DFT results

compound & space group & system & functional & remark & calculated electronic band gap [eV] & experimental value \\
\hline
monoclinic Cs₅KF₆ & C2/m, No. 12 & - & HSE & - & 7.32 & - \\
orthorhombic Nb₅WMo₆ & Immm, No. 71 & - & r²SCAN & - & 0.00 & - \\
triclinic NaZn₂(HPO₄)(PO₄) & P1̄, No. 2 & - & r²SCAN & - & 4.72 & - \\
tetragonal TbHoZn₂As₂O₂ & P4mm, No. 99 & - & HSE & 4f levels left out & 1.75 & - \\
zircon (ZrSiO₄) & - & - & PBE0 & - & 7.27 & band gap = 6.5 eV (body-centred tetragonal, approximate experimental value) \\
rhombohedral Nb₆Ru₇ (101̄1) surface & R3̄m, No. 166 & 8.7 Å film & HSE & - & 0.00 & - \\
FeAl & Imma & - & r2SCAN+rVV10 & - & 0.00 & FeAl (Pm-3m): band gap = 0 eV (metallic, no gap) \\
trigonal CdGa₂SiO₆ & P3̄m1, No. 164 & - & HSE06+D3(BJ) & - & 2.09 & - \\
alpha-copper indium diselenide & - & - & HSE06+D3 & - & 0.93 & band gap = 1.03 eV \\
TiReSeTe3 & P3m1 & - & PBEsol+DMFT & - & 0.00 & - \\
tetragonal LiAgGa₂S₄ & I4̄2m, No. 121 & - & evGW0@r2SCAN & - & 3.02 & - \\
trigonal La₂GeBr₂ & P3̄m1, No. 164 & - & MVS & - & 0.75 & - \\
monoclinic CoNiRh & P2₁/m, No. 11 & - & HSE & - & 0.00 & - \\
rhombohedral Ga₂Al₂PBi₃ & R3m, No. 160 & - & MVS & - & 0.00 & - \\
HgN2Br2 & C2/m & - & HSE & - & 4.03 & - \\
monoclinic Mo(S₂O₅)(SO₄) & Cc, No. 9 & - & HSE & - & 2.09 & - \\
monoclinic Cs₄Pb₃PuBr₁₂ & C2/m, No. 12 & - & r2SCAN+U & - & 0.00 & - \\
monoclinic ordered Cs₀.₅K₀.₅SbO₂ & C2, No. 5 & - & GGA-PBEsol & doubtful: it relaxed to a cell whose proportions differ from the given one's by over 8% & 2.33 & - \\
trigonal silver fulminate (AgNCO) & - & - & AM05 & - & 2.74 & - \\
orthorhombic ScZr₂Fe & Immm, No. 71 & - & r²SCAN & - & 0.00 & - \\
tetragonal AgCdF₄ & I4/mcm, No. 140 & - & HSE & - & 3.12 & - \\
orthorhombic AlOF (aluminium oxyfluoride) & Cmcm, No. 63 & - & DD-r2SCANH & - & 9.77 & - \\
hexagonal Sc₄InGeC₂ & P6̄m2, No. 187 & - & HSE12s & - & 0.00 & - \\
orthorhombic Ba₄MnRuO₈ & Cmmm, No. 65 & - & HSE & - & 1.88 & - \\